DFT results

| crystal | symmetry | case | experiment | theory | calculated E_gap [eV] |
|---|---|---|---|---|---|
| tetragonal CaAg2GeS4 | I-42m | - | - | r2SCAN | 0.45 |
| cubic BaSrInNbO6 | F-43m | - | - | HSE06 | 5.26 |
| tetragonal Ti2Ru2NiCuAl2 | P-4m2 | - | - | HSE06 | 0.00 |
| monoclinic lead fluoride sulfate | C2/c | - | - | an optimally tuned hybrid with spin-orbit coupling | 5.69 |
| orthorhombic Tl2SrSiO4 | Pmn2_1 | - | - | r²SCAN+rVV10 | 1.27 |
| trigonal W2V2STe7 | P3m1 | biaxially strained by +1% in the (0001) plane | - | PBEsol+DMFT | 0.00 |
| trigonal LiPuVF6 (lithium plutonium vanadium fluoride) | P-31c | - | - | r²SCAN+U | 1.06 |
| monoclinic ScSbSe3 | P2_1/m | under uniaxial strain of +2% in the [100] direction, other dimensions fixed | - | optB86b-vdW | 0.62 |
| monoclinic C6N6O3 | P2_1 | biaxially strained by +0.75% in the (001) plane | - | rVV10 | 2.54 |
| monoclinic RbAuI3 (rubidium gold iodide) | C2/m | r2SCAN+rVV10 optimized structure | band gap = 1.11 eV (distorted double perovskite, monoclinic, powder absorption spectroscopy) | QSGW with the vertex | 1.19 |
| trigonal TaTiN (tantalum titanium nitride) | P-3m1 | - | - | r2SCAN | 0.00 |
| K2Hg3S4 | Pbcn | - | - | r²SCAN+rVV10 | 2.01 |
| monoclinic Sb4Se4TeS | P2/m | biaxially strained by -1% in the (001) plane | - | rVV10 | 0.00 |
| La2Pd6P | R-3m | (0001) surface, 5.7 Å film | - | PBEsol | 0.00 |
| HZO | Pc | - | - | DSH+SOC | 6.60 |
| hexagonal LaMg3As3 (lanthanum magnesium arsenide) | P6_3/mmc | - | - | GW (G0W0@r²SCAN) | 1.46 |